First-principles data

When BiZn2ScO6 (R3) is calculated with DFT (r2SCAN), the bulk modulus B is 167 GPa.
We ran DFT (r2SCAN) on PtMgSc (Pnma, #62) and found that its electric field gradient Vzz at Sc is 1.46 ×10²¹ V/m², its ηQ(Sc) is 0.21, its magnitude of CQ(Sc) is 7.78 MHz, its highest pure quadrupole resonance frequency of scandium is 1.66 MHz, its electric field gradient Vzz at Mg is -1.14 ×10²¹ V/m² and its ηQ(Mg) is 0.23.
When Ga9Au5Cs (P63/mmc, #194) is calculated with DFT (r2SCAN), the 5d-projected local density of states at the Fermi level per eV per gold atom is 0.099, the 4s-projected local density of states at the Fermi level per eV per gallium atom is 0.082 and the 4p-projected local density of states at the Fermi level per eV per gallium atom is 0.37.
When monolayer MoTe2 on ZrN(100) is calculated with r2SCAN+rVV10 with HSE06 band edges (remark: this method failed a lab check: a barrier's change between two contacts, against spectra), the n-type Schottky barrier is 0.467 eV and the p-type Schottky barrier is 0.909 eV.
When oxygen-site fluorine in Y4Si2O7S3 (I41/amd, #141) (Wyckoff position 16h (0, 0.02, 0.17), at the chemical potential limit most favourable to the defect) is calculated with r2SCAN with HSE06 band edges, the formation energy in the +1 charge state with the Fermi level at the valence band maximum is -1.19 eV and the formation energy in the -1 charge state with the Fermi level at the valence band maximum is 5.39 eV.
When ordered FeAs0.5P0.5 (Pmc21, #26) is calculated with DFT (r2SCAN), the Drude plasma energy ħΩ_p is 1.05 eV, the root-mean-square Fermi velocity is 2.38 ×10⁵ m/s, the product of electrical resistivity ρ and carrier mean free path λ is 118 ×10⁻¹⁶ Ω m², the lowest free-carrier plasma energy is 0.92 eV, the largest principal plasma frequency is 1.12 eV and the ρλ along the most favorable axis is 94.3 ×10⁻¹⁶ Ω m².
Experiment gives unstrained InSb (F-43m) a volume of 33.85 Å³/atom (diffraction). When InSb (Pmna) (-3% uniaxial strain along [001]) is calculated with hybrid DFT (HSE06), the cell volume per atom is 27.6 Å³/atom.
We ran DFT (r2SCAN) on InAg (P-6m2, #187) and found that its interband contribution to ε2 at 0.5 eV is 15, its interband contribution to ε2 at 0.75 eV is 76, its interband contribution to ε2 at 1 eV is 87, its interband contribution to ε2 at 1.25 eV is 54, its interband contribution to ε2 at 1.5 eV is 27 and its interband contribution to ε2 at 2 eV is 18.
When β-Na2S2 is calculated with revPBE, the theoretical band gap Eg is 1.28 eV.
When Ca3NaSb2H (Immm, #71) is calculated with r2SCAN+rVV10, the average Bader charge of Na is 0.79 e, the average Bader charge of Ca is 1.41 e, the average Bader charge of Sb is -2.10 e and the average Bader charge of H is -0.82 e.
When Sn2InTe3 (Immm, #71) is calculated with r2SCAN+rVV10, the ρλ along the worst axis is 30.7 ×10⁻¹⁶ Ω m².
We ran DFT (r2SCAN) on Sr2Pt4Si3Sb (P-4m2) and found that its cell volume per atom is 19.6 Å³/atom.